C8H15Cl3N2O4 (P21)
functional: DFT-HSE06
calculated least direct gap: 5.89 eV
calculated band gap with spin-orbit coupling: 5.88 eV

ThUO4 (R-3m)
functional: DFT-HSE06
calculated least direct gap: 2.60 eV

beta-cristobalite SiO2 (Fd-3m)
functional: DFT-HSE06
calculated least direct gap: 7.16 eV
calculated band gap with spin-orbit coupling: 7.16 eV
measured: SiO2 (P42/mnm): optical gap = 8.75 eV (single crystal, 290 K, optical absorption threshold); SiO2 (phase not stated): band gap = 9.0 eV (indirect)

Rb3Ta2AsS11 (Cc), after r2SCAN+rVV10 structural relaxation
functional: mTASK
calculated least direct gap: 2.82 eV
measured: optical gap = 2.21 eV (powder, electronic absorption spectroscopy)